Formula  Space group  Functional  K_0 [GPa]  measured
Sc₃Ni₂Al₃  P-62m  r²SCAN  101  -
cubic ScF₃  -  BLYP  87  bulk modulus 60 GPa (powder, high-pressure diffraction in silicone oil)
RuTi  R-3m  PET-OMAD-S (machine-learned potential)  206  -
Ca₂Ir₃AuGa₄  P-4m2  r²SCAN  124  -
Sr₂CaBiO₆  P2₁/c  r²SCAN  102  -
NaFe₃O₅  Pnnm  r2SCAN+U  133  -
Mg₂Ir₅GaB₂  P4/mbm  r²SCAN  237  -
CaV₃O₆  P2₁/c  r2SCAN+U  169  -